First-principles data

crystal & space group & theory & remark & mean atomic volume [Å3/atom] & measured \\
\hline
BaMg2Ag3 & P6/mmm, hexagonal & DFT (r2SCAN) & - & 24 & - \\
BaV10O15 & Cmce & r2SCAN+U & - & 11 & volume 10.47 Å³/atom (diffraction) \\
Ga4SnSb2Se & I-4 & r2SCAN+rVV10 & - & 28 & - \\
InAl2Ga2Sb3As2 & Cm & DFT (PBEsol) & - & 27 & - \\
Ag11Sb3 & Amm2, orthorhombic & DFT (r2SCAN) & - & 19 & - \\
OsAlO4 & P2_1/c, monoclinic & DFT (PBEsol) & doubtful & 10 & - \\
Na2AlGaP2H2 & Cm, monoclinic & DFT (PBEsol) & - & 17 & - \\
La6RuBi2 & P-62m, hexagonal & r2SCAN+rVV10 & - & 32 & - \\
Ca5Sn2Sb & I4/mcm & DFT (r2SCAN) & - & 31 & - \\
CdGaSn2 & P4/mmm & DFT-LDA & - & 22 & - \\
Tl2UOs3O12 & R-3m, rhombohedral & DFT (r2SCAN) & - & 15 & - \\